{"formula": "RbTbS2", "sg": "R-3m", "xc": "r2SCAN+rVV10", "shear modulus [GPa]": 30.4, "Young's modulus [GPa]": 75.6, "Poisson ratio": 0.24, "density [g/cm³]": 4.72, "hydrostatic bulk modulus [GPa]": 48.9, "universal anisotropy index": 0.61}
{"formula": "Zn3B7O13F", "sg": "R3c", "xc": "hybrid DFT (HSE06)", "calculated band gap [eV]": 6.37}
{"formula": "CuAl2(P2O7)2", "sg": "P21/c", "xc": "r2SCAN+U", "field gradient Vzz (Cu) [×10²¹ V/m²]": -11.2, "field gradient's asymmetry (Cu)": 0.19, "quadrupole coupling size (Cu) [MHz]": 59.5, "highest NQR line (Cu) [MHz]": 29.9, "field gradient Vzz (Al) [×10²¹ V/m²]": 0.76, "field gradient's asymmetry (Al)": 0.36}
{"formula": "Yb(OH)2Cl", "sg": "P21/m", "xc": "r2SCAN+rVV10 and HSE06", "electronic permittivity": 3.29, "ionic permittivity": 6.87, "refractive index": 1.81, "birefringence": 0.073, "reflectance below the gap": 0.084, "electronic polarisability [Å³ per formula unit]": 7.00}
{"formula": "HgMn2UO6", "sg": "R3", "xc": "r2SCAN+U+rVV10", "largest atomic moment [μB]": 4.13, "magnetisation [T]": 0.00, "lead of parallel spins over the best other order [meV per magnetic atom]": -23}
{"formula": "La3Ru4Ge4", "sg": "I-43m", "xc": "DFT (r2SCAN)", "reflectance (450 nm) [%]": 49, "reflectance (550 nm) [%]": 48, "reflectance (633 nm) [%]": 51, "reflectance (650 nm) [%]": 50}
{"formula": "Tl3AsO4", "sg": "P63", "case": "electron transport", "xc": "r2SCAN with spin–orbit coupling", "Seebeck coefficient at 900 K (doping 1e+18 per cm³) [μV/K]": -712, "Seebeck coefficient at 900 K (doping 1e+19 per cm³) [μV/K]": -514, "Seebeck coefficient at 900 K (doping 1e+20 per cm³) [μV/K]": -321, "Seebeck coefficient at 900 K (doping 1e+21 per cm³) [μV/K]": -142}
{"formula": "BaBi2Sb", "sg": "C2/m", "xc": "r2SCAN+rVV10", "width of hyperbolic range [eV]": 0.14, "mean interband ε2 from 800 to 2500 nm": 29}
{"formula": "PbZrO3", "sg": "Pba2", "xc": "DFT (r2SCAN)", "volume [Å³ per atom]": 14.7, "measured": "PbZrO3 (Pbam): volume = 14.25 Å³/atom (300 K, diffraction)"}
{"formula": "BaY(PO4)2", "sg": "C2/m", "xc": "r2SCAN with spin–orbit coupling", "magnetic anisotropy constant [MJ/m³]": 0.0019, "magnetic anisotropy energy [meV per magnetic atom]": 0.0012, "spin magnetisation [T]": 0.06}
{"formula": "Al host with Sc solute at T = 650 K", "xc": "DFT (r2SCAN)", "volume added per dissolved atom [Å³]": 8.39}
{"formula": "Ca2Au2Al6Si3", "sg": "I4mm", "xc": "DFT (r2SCAN)", "interband ε2 (0.5 eV)": 54, "interband ε2 (0.75 eV)": 42, "interband ε2 (1 eV)": 27, "interband ε2 (1.25 eV)": 27, "interband ε2 (1.5 eV)": 22, "interband ε2 (2 eV)": 23}
{"formula": "La5ZnSe4", "sg": "I4/m", "xc": "r2SCAN+rVV10", "unscreened plasma energy of free electrons [eV]": 2.19, "least unscreened plasma energy over polarisations [eV]": 2.05, "lowest plasmon [eV]": 11.54, "plasmonic quality −ε1/ε2 at 633 nm": 0.36, "sunlight absorbed by an opaque piece [%]": 53, "daylight through a 10 nm film [%]": 63}
{"formula": "LaYPd4Ga2", "sg": "P-6m2", "xc": "DFT (r2SCAN)", "bulk modulus [GPa]": 103}
{"formula": "ordered Co2Sn0.5Ge0.5", "sg": "Pmc21", "xc": "DFT (PBEsol)", "density [g/cm³]": 9.694, "mean distance to the nearest neighbour [Å]": 2.413, "lattice constant a [Å]": 3.897, "lattice constant b [Å]": 7.376, "lattice constant c [Å]": 5.090, "mean distance from the Sn site to its 10 nearest neighbours [Å]": 2.559}
{"formula": "ErPdAs", "sg": "Pnma", "xc": "hybrid DFT (HSE06)", "remark": "4f levels left out", "calculated band gap [eV]": 0.00}
{"formula": "ZrSnS3", "sg": "Pnma", "case": "F on S's site, site 4c at 0.17 0.25 0.49", "xc": "r2SCAN+rVV10 with HSE06 band edges", "transition level above valence band (+1/0) [eV]": 1.50, "transition level below conduction band (+1/0) [eV]": 0.02}
{"formula": "FeInGaF6", "sg": "C2", "xc": "r2SCAN+U", "field gradient Vzz (Ga) [×10²¹ V/m²]": 1.09, "field gradient's asymmetry (Ga)": 0.09, "quadrupole coupling size (Ga) [MHz]": 4.51, "highest NQR line (Ga) [MHz]": 2.26}
{"formula": "C14H12ClNO2", "sg": "P-1", "xc": "r2SCAN+rVV10", "volume [Å³ per atom]": 9.8}
{"formula": "BaIr4In6", "sg": "I-42m", "xc": "DFT (r2SCAN)", "absorption of a small sphere in water (400 to 700 nm) [μm²/μm³]": 16, "absorption of a small sphere in water (700 to 1350 nm) [μm²/μm³]": 7.5}
{"formula": "Ba2Pd3AgSb4", "sg": "P-4m2", "xc": "r2SCAN+rVV10", "field gradient Vzz (Ba) [×10²¹ V/m²]": 2.36, "field gradient's asymmetry (Ba)": 0.78, "quadrupole coupling size (Ba) [MHz]": 13.5, "highest NQR line (Ba) [MHz]": 7.37, "field gradient Vzz (Ag) [×10²¹ V/m²]": -0.18, "field gradient's asymmetry (Ag)": 0.00}
{"formula": "Y6Ir5Cu", "sg": "Immm", "xc": "DFT (r2SCAN)", "states at the Fermi level [per eV per atom]": 0.42}
{"formula": "TlNbOBr4", "sg": "C2", "xc": "r2SCAN+rVV10", "bulk over shear modulus": 1.49, "longitudinal sound speed [km/s]": 2.70, "transverse sound speed [km/s]": 1.61, "mean sound speed [km/s]": 1.78, "Debye temperature [K]": 177, "minimum lattice thermal conductivity [W/(m K)]": 0.37}
{"formula": "B32 NaIn", "case": "electron transport", "xc": "HSE06 with spin–orbit coupling", "highest power factor over relaxation time (300 K) [×10¹⁰ W/(m K² s)]": 8.3, "highest power factor over relaxation time (600 K) [×10¹⁰ W/(m K² s)]": 31, "highest power factor over relaxation time (900 K) [×10¹⁰ W/(m K² s)]": 62}
{"formula": "Fe3Rh4Ir2", "sg": "C2/m", "xc": "DFT (r2SCAN)", "states at the Fermi level [per eV per atom]": 0.93}
{"formula": "(101)-oriented HfNb2Mo surface", "sg": "Immm", "xc": "DFT (r2SCAN)", "surface energy [J/m²]": 2.43}
{"formula": "Ba5As2PO", "sg": "Cmc21", "xc": "hybrid DFT (HSE06)", "sizes of the largest moments within atomic spheres (P) [μB]": 0.28, "sizes of the largest moments within atomic spheres (As) [μB]": 0.23}
{"formula": "Ca2Mg3Cu4", "sg": "C2/m", "xc": "DFT (r2SCAN)", "states at the Fermi level [per eV per atom]": 0.37}
{"formula": "Sr2SnS4", "sg": "Ama2", "xc": "r2SCAN+rVV10", "highest phonon frequency [cm-1]": 381, "highest longitudinal phonon frequency at gamma [cm-1]": 381, "mean phonon frequency [cm-1]": 177, "Debye temperature of the mean phonon frequency [K]": 340, "widest phonon gap [cm-1]": 28, "zero point energy [meV/atom]": 33.0}
{"formula": "Ni3Ru2Ir4", "sg": "C2/m", "xc": "DFT (r2SCAN)", "field gradient Vzz (Ru) [×10²¹ V/m²]": 2.94, "field gradient's asymmetry (Ru)": 0.98, "quadrupole coupling size (Ru) [MHz]": 32.7, "highest NQR line (Ru) [MHz]": 8.69}
{"formula": "VMoRhIr", "sg": "Pmmm", "xc": "DFT (r2SCAN)", "reflectance (450 nm) [%]": 65, "reflectance (550 nm) [%]": 66, "reflectance (633 nm) [%]": 64, "reflectance (650 nm) [%]": 63}
{"formula": "CoNi2CuAl4", "sg": "R-3m", "xc": "DFT (r2SCAN)", "formation energy [eV per atom]": -0.54}